Experiments find that CdTe (F-43m, 8 atoms per cell) has a cell volume V of 270.8 Å³.
Experiment gives Na2ZnH4Se2O10 (P-1, Z = 1, diffraction) a cell volume V of 207.4 Å³.
Experiment gives Ti4P3 (cubic, I-43d, 28 atoms per cell) a cell volume V of 409.3 Å³.
Experiments find that HgS (cF8, F-43m, Z = 4) has a cell volume V of 200.2 Å³.